First-principles data

## cubic perovskite ETO
PBE+D3 results
remark: in its own antiferromagnetic order
net magnetization: 0.0 μB per atom
expt.: EuTiO3 (I4/mcm): saturation moment per atom 1.386 μB (powder, in a saturating field, 1.3 K, saturation magnetisation above 1.4 T)

## CrSiSe3 in R-3
r2SCAN+rVV10 results
net magnetization: 0.0 μB per atom

## CaFe2O4-type Ho2BaO4
r2SCAN results
remark: 4f moments left out
net magnetization: 0.0 μB per atom

## Sc15Sb17S48 in P1, #1
r2SCAN results
net magnetization: 0.0 μB per atom

## Co3ScB2 in P6/mmm, #191
r2SCAN results
net magnetization: 0.0 μB per atom

## Cu4MnTe4 in I-42m
PBEsol+SOC results
net magnetization: 0.4 μB per atom

## CoNbC in P4/nmm, #129
r2SCAN results
net magnetization: 0.0 μB per atom

## V2MnTe4 in Cm, #8
r2SCAN results
net magnetization: 0.6 μB per atom